* CaBiB2O6 (R-3), absolute temperature 600 K: r2SCAN cutoff frequency for 50% of the phonon heat transport in 100 nm grains 68 cm-1, cutoff frequency for 90% of the phonon heat transport in 100 nm grains 198 cm-1
* CuPF6 (Fm-3m): PET-MAD-S 1.6 (machine-learned potential) aggregate compressional wave velocity VP 3.784 km/s, aggregate shear-wave velocity VS 1.117 km/s, Debye temperature from elastic constants 157.2 K
* IrTbGe2 (Immm): r2SCAN atomic volume 19.0 Å^3/atom [experiment: volume 18.68 Å³/atom (diffraction)]
* double perovskite IrMgSm2O6: r2SCAN CBM effective mass 9.20 m_0
* IrLaSiN (P4/nmm), Sb incorporated on the Ir sublattice (Sb_Ir), 1 out of 8: PBEsol electronic DOS in a window of about ±0.4 eV centered on the Fermi energy 0.334 states/eV per atom
* amorphous Sb27As20Te53: r2SCAN+rVV10 (remark: a learned potential made the glass; this method failed its lab check; its conductivities tend to be low) 100 K thermal conductivity by the Allen-Feldman (AF) method 0.137 W/(m·K), 150 K thermal conductivity by the Allen-Feldman (AF) method 0.142 W/(m·K), 200 K thermal conductivity by the Allen-Feldman (AF) method 0.144 W/(m·K), 250 K thermal conductivity by the Allen-Feldman (AF) method 0.145 W/(m·K), 400 K thermal conductivity by the Allen-Feldman (AF) method 0.146 W/(m·K), 500 K thermal conductivity by the Allen-Feldman (AF) method 0.146 W/(m·K)
* Sn3Pt12Pd (P4/mmm): r2SCAN density of states at the Fermi energy including spin-orbit interaction 0.78 per eV per atom
* Sc2TeSe2 (C2/m), (010)-oriented surface: r2SCAN E_surf 0.49 J/m2
* SnS2 (Fd-3m), N incorporated on the S sublattice (N_S): HSE06 triple donor level (+3/+2) above Ev 0.77 eV, triple donor level (+3/+2) below Ec 1.31 eV, acceptor level (0/−1) above Ev 1.34 eV, acceptor level (0/−1) below Ec 0.74 eV
* SnAu2Tm2 (P42/mnm): r2SCAN spectral reflectance R(λ) at 450 nm 58 %, spectral reflectance R(λ) at 550 nm 63 %, spectral reflectance R(λ) at 633 nm 59 %, spectral reflectance R(λ) at 650 nm 59 %
* GdBaLiS3 (Cmcm): r2SCAN antiferromagnetic-to-paramagnetic transition temperature 2.7 K, magnetic ordering temperature in the mean-field approximation 6.5 K, Weiss temperature -6.5 K, total magnon bandwidth W_mag 0.48 meV, maximum spin wave speed c_max 0.24 km/s
* In8La2SrBa5 (I4/mmm): SevenNet-0 (machine-learned potential) Debye temperature from elastic constants 130.5 K